First-principles data

melilite-type Be₂Y₂GeO₇ / HSE06 / calculated band gap: 6.44 eV
Y3ScC2S2 (P3m1) / HSE06 / calculated band gap: 0.62 eV
AuAg₃Se₂ (R32), -1% uniaxial strain along [11-20] / HSE06 / calculated band gap: 0.61 eV [measured: unstrained AuAg3Se2 (I4132): band gap 0.9 eV (powder, diffuse reflectance)]
SnIn₂Te₅ (P1) / PBEsol / calculated band gap: 0.26 eV
HfMgLu₂N₄ (I4/mmm) / r2SCAN / calculated band gap: 0.59 eV
ReO3-type WO₃, +4.5% shear strain between [110] and [001] / SCAN / calculated band gap: 0.95 eV [measured: unstrained WO3 (P21/c): band gap 2.6 eV]
Co₂IrCr (Cmcm), (001) slab, 4.0 Å film / HSE06 / calculated band gap: 0.00 eV
Pb2CrF7 (P21/c) / HSE06 / calculated band gap: 5.08 eV
GaZn₂Au₂Sc (P3̄m1), (101̄0) slab, 11.6 Å film / r2SCAN / calculated band gap: 0.00 eV
CuIr₂Mg₃Y₃ (P6̄2m) / r2SCAN / calculated band gap: 0.00 eV
BiS₂ (C2/m), at 2 GPa / HSE06 / calculated band gap: 1.71 eV [measured: BiS2 (monoclinic high-pressure phase, C2/m): band gap 1.1 eV (powder, UV-Vis-NIR spectroscopy)]
ordered Mg₀.₇₅Zn₀.₂₅O (C2/m), -0.8% biaxial strain in the (010) plane / PBEsol / calculated band gap: 3.28 eV
TlAs4O6Br (P6/mmm) / HSE06 / calculated band gap: 4.35 eV
Ga₂Na₈O₇ (P2₁/c) / r2SCAN / calculated band gap: 2.99 eV
Mn4Nb2O9 (P-3c1) / r2SCAN+U / calculated band gap: 2.57 eV
ZnAg₄Sr (P6̄m2), +1% biaxial strain in the (0001) plane / HISS / calculated band gap: 0.00 eV
AgSbS (Pnma) / HSE06 / calculated band gap: 0.86 eV
MgBaPH (P3m1) / r2SCAN / calculated band gap: 2.29 eV
Ca2CdAsBi (Cmc21) / HISS / calculated band gap: 1.10 eV
Pd₄SrP₆ (C2/c) / HSE06 / calculated band gap: 0.33 eV
RuAsP (Pmn2₁) / optB88-vdW / calculated band gap: 0.47 eV [measured: RuAsP (phase not stated): optical gap 0.8 eV (298 K, approximate, sintered powder, diffuse reflectance)]
MnIn₄CuSe₈ (R3m) / r2SCAN / calculated band gap: 0.00 eV
Ga₂CO (I4̄2d) / DSH / calculated band gap: 2.93 eV
Hg₂MgRb₃F₉ (P3̄m1) / r2SCAN / calculated band gap: 2.55 eV